* Ga(100) (Cmce)/InSbS3(001) (Pnma): r2SCAN+rVV10 (remark: this method failed a lab check: work of separation) W_sep 0.350 J m-2
* SnGe7Te8 (R3m), As on Ge's site, site 9b at 0.17 0.83 0.33: r2SCAN+rVV10 with HSE06 band edges reorganization energy for hole capture by the q = 0 defect 0.12 eV, average vibrational quantum for hole capture by a center of charge 0 12 meV, lower bound on the Huang–Rhys factor S for hole capture in charge state 0 10.5
* CdZn4O5 (No. 71), +4.5% strain along [010], no Poisson relaxation: r2SCAN calculated band gap 0.7 eV
* Zr3SiO8 (No. 121), neutral V_Zr (4-fold site), 24-atom supercell: LAK total spin moment m_s of the cell 4 μ_B, largest local magnetic moment (spin contribution) 0.704 μ_B
* In5AlAs2Sb4 (No. 156), +2% isotropic strain within the (0001) plane: MACE-MPA-0 (machine-learned potential) (remark: without LO-TO splitting) highest-frequency Γ mode without LO–TO splitting 295 cm-1
* IrAsS (Pca21): r2SCAN mass per unit volume 10.13 g cm⁻³, ΔE vs. competing phases -166 meV per atom, cohesive energy E_c 5.00 eV atom⁻¹ [experimental value: IrAsS (pyrite-type derivative): density = 10.23 g/cm³ (298 K, X-ray density)]
* Nb3Ir (Pm-3n): PBE0 characteristic Debye temperature Θ 434 K [experimental value: Debye temperature = 377 K (A15)]
* ZrS2Br2 (P-1): HISS (remark: doubtful) electron effective mass 2.60 m_e
* HgMnS2 (No. 166): r2SCAN mean-field transition temperature T_MF 227 K, Weiss constant θ 158 K, energy width of the spin-wave spectrum 68 meV
* Na3BP2 (No. 14), Gd_Na, Wyckoff 4e, fractional coordinates (0.24, 0.07, 0.98), defect formation energy minimized over allowed chemical potentials: r2SCAN with HSE06 band edges defect formation energy with E_F halfway between the VBM and CBM 2.27 eV
* Ba3Ti3O6(BO3)2 (P-62m): r2SCAN, of the electrons alone, at long wavelengths birefringence Δn 0.176, n 2.142
* hexagonal CdTe, Cr_Cd, optimal growth conditions for forming the defect: r2SCAN+rVV10 with HSE06 band edges defect formation energy at the valence band maximum (q = +2) 0.73 eV, defect formation energy at the valence band maximum (q = +1) 0.52 eV, defect formation energy at the valence band maximum (q = 0) 0.87 eV, defect formation energy at the valence band maximum (q = -1) 2.14 eV
* BeO (F-43m): PBEsol calculated direct band gap 7.473 eV [experimental value: BeO (P63mc): band gap = 10.6 eV]
* CaCu8Zn3 (P3m1): r2SCAN real dielectric function ε_1(633 nm) -14, imaginary permittivity ε″ at 633 nm 11
* YSnF7 (No. 14), for T = 300 K: r2SCAN frequency at 50% cumulative lattice thermal conductivity 44 cm-1, frequency at 90% cumulative lattice thermal conductivity 159 cm-1
* Cu2AlBSe4 (No. 82): r2SCAN dE_g/dT at 300 K -0.37 meV/K, zero-point renormalisation (ZPR) of E_g -93 meV, E_g(300 K) − E_g(static lattice) -159 meV, temperature-induced bandgap shift from 0 K to 300 K -66 meV, average ion-clamped dielectric constant 7.80
* SrCa2GeO (No. 123): r2SCAN intensity reflection coefficient at 450 nm 36 %, intensity reflection coefficient at 550 nm 34 %, intensity reflection coefficient at 633 nm 35 %, intensity reflection coefficient at 650 nm 35 %
* alpha-GaN, O_N: DD-RSH-CAM (remark: further charges may be stable) (0/+) defect level above the top of the valence band 3.60 eV, (0/+) defect level below the bottom of the conduction band 0.03 eV [experimental value: GaN (P63mc): defect level below the conduction band = 33.2 meV (for O, donor, N site, residual impurity, freestanding GaN substrate, magneto-optics and two-electron photoluminescence), defect level below the conduction band = 33.5 meV (single crystal, for O, donor, two-electron PL spectra)]
* Ca2LaNbO6 (No. 146): r2SCAN Raman shift of the strongest line 723 cm-1, area percentage of the strongest Raman peak 13, scattering efficiency of the most intense Raman band 110 ×10⁻⁹ per cm per sr, Raman scattering efficiency dS/dΩ summed over all modes 830 ×10⁻⁹ per cm per sr, average ion-clamped dielectric constant 4.15
* BiSbTe3 (No. 160), isolated sheet, 2 layers thick: PET-OMAD-S+D3(BJ) (machine-learned potential) cleavage energy 0.8 J m-2
* SrHf(BO3)2 (R-3): HSE06 clamped-ion dielectric permittivity ε(∞) 3.01, n 1.74, birefringence Δn 0.124, reflectivity below the band gap 0.072, electronic polarizability 11.6 Å³ per formula unit
* SnB2S4 (Cccm), holes: r2SCAN + SOC thermoelectric power at 300 K and a carrier density of 1e+18 cm⁻³ 570 μV/K, thermoelectric power at 300 K and a carrier density of 1e+19 cm⁻³ 372 μV/K, thermoelectric power at 300 K and a carrier density of 1e+20 cm⁻³ 179 μV/K, thermoelectric power at 300 K and a carrier density of 1e+21 cm⁻³ 41 μV/K
* LiTaO3 (No. 63): r2SCAN E above hull 51 meV per atom, cohesive energy E_c 6.51 eV atom⁻¹, mass per unit volume 7.24 g cm⁻³, formation energy E_f calculated with spin–orbit coupling (SOC) -2.892 eV atom⁻¹ [experimental value: LiTaO3 (rhombohedral, R3c): formation enthalpy = -1416 kJ/mol (powder, 298 K, oxide melt solution calorimetry with thermochemical cycle); LiTaO3 (trigonal (3m), R3c): density = 7.46 g/cm³ (single crystal)]
* KPuIrO6 (No. 74): r2SCAN+U PDOS(E_F) of plutonium 6d orbitals per eV per atom of Pu 0.024, PDOS(E_F) of plutonium 5f orbitals per eV per atom of Pu 0.28, PDOS(E_F) of iridium 5d orbitals per eV per atom of Ir 0.59, PDOS(E_F) of oxygen 2p orbitals per eV per atom of O 0.11